DFT results

DFT-HSE06 predicts that the (01-12) surface of 57R-SiC (R3m) (ending in SiC (out of Si4C4) over half a plane of Si4C4, half a plane of Si4C4, Si2C2 (out of Si3C3), Si4C3 (out of Si4C4) and Si4C4, from the bulk band edges) has a surface ionization potential of 6.29 eV. In experiments on SiC (phase not stated), the surface ionisation energy is 6.5 eV (approximate value). DFT-HSE06 gives the half-Heusler TmNiBi (111) surface (Tm-terminated, with Ni beneath, from the bulk band edges) (remark: 4f levels left out) a surface ionization potential of 3.23 eV. DFT-r2SCAN gives the monoclinic RbH2PO3 (100) surface (P21/c, #14) (H-terminated, with HO, P (out of RbPO), half a layer of O, RbO (out of RbPO), H and O beneath, from the bulk band edges) a surface ionization potential of 5.96 eV. DFT-r2SCAN predicts that the rhombohedral MgPbF6 (11-20) surface (R-3, #148) (5.3 Å film) has a surface ionization potential of 9.81 eV. DFT-r2SCAN predicts that the wurtzite ZnO (10-10) surface (P63mc, #186) (ZnO-terminated, with ZnO beneath, from the bulk band edges) has a surface ionization potential of 6.17 eV. Experimentally, it has a surface ionisation energy of 8 eV ((10-10) face). DFT-HSE06 predicts that the monoclinic Ag2HgGeTe3S (010) surface (Cm, #8) (Te-terminated, with Ag beneath, from the bulk band edges) has a surface ionization potential of 5.77 eV. DFT-r2SCAN predicts that the triclinic Ag2CrF8 (10-1) surface (P-1, #2) has a surface ionization potential of 8.49 eV. DFT-HSE06 gives the spinel MgIn2O4 (311) surface (terminated by half a layer of In, with 3 O beneath, from the bulk band edges) a surface ionization potential of 7.19 eV.